Simulation summary

CoTi5N6 [C2/m, No. 12] was studied in HSE, where its calculated band gap equals 0.00 eV.
Within HSE, KFeTi2O6 [C2/c, No. 15] is found to have a calculated band gap of 4.20 eV.
ThAl4C4 [I4/m] was studied in r²SCAN, where its calculated band gap equals 0.18 eV.
Gd2MoO6 [I-42m, No. 121] was studied in HSE, where its calculated band gap equals 4.71 eV. As measured, Gd2MoO6 (C2/c) has a band gap of 3.28 eV (powder, absorption edge from reflection spectrum).
YbZn2P2 [P-3m1, No. 164] was studied in HSE, where its calculated band gap equals 0.75 eV.
Fr2Li3GaO4 [Ibam, No. 72] was studied in r²SCAN, where its calculated band gap equals 4.04 eV.
RbHg2O2 [P-1] was studied in HSE, where its calculated band gap equals 2.55 eV.
Within r2SCAN+rVV10, BaHf4Se8 [R-3m] is found to have a calculated band gap of 0.00 eV.
Sr4CuGa3 [Pmm2, No. 25] was studied in r²SCAN, where its calculated band gap equals 0.00 eV.
Within r²SCAN, MnNiSn [F-43m, No. 216] is found to have a calculated band gap of 0.00 eV.
Within HSE, ZnV3O8 [Iba2, No. 45] is found to have a calculated band gap of 2.95 eV.
C7H14Cl2N6OS2 [P-1, No. 2] was studied in HSE, where its calculated band gap equals 3.97 eV.